TiAu2 [I4/mmm, No. 139], neutral V_Au, Au-rich growth conditions | DFT-r2SCAN | unrelaxed defect formation energy 1.77 eV | change in total magnetic moment 0.2 μB
alpha-dicobalt silicide | DFT-r2SCAN | volume 10.4 Å^3/atom; vs lab value: volume 10.89 Å³/atom (diffraction)
discandium carbide (Sc2C) [P-3m1, No. 164], biaxial ε∥ = -1%, (0001) plane | WC | calculated bandgap energy 0.00 eV
CaVP2O7 [P-1, No. 2] | r2SCAN+U | average atomic basin volume of calcium from Bader analysis 12.2 Å3 | average atomic basin volume of vanadium from Bader analysis 10.6 Å3 | average atomic basin volume of phosphorus from Bader analysis 2.8 Å3 | average atomic basin volume of oxygen from Bader analysis 14.3 Å3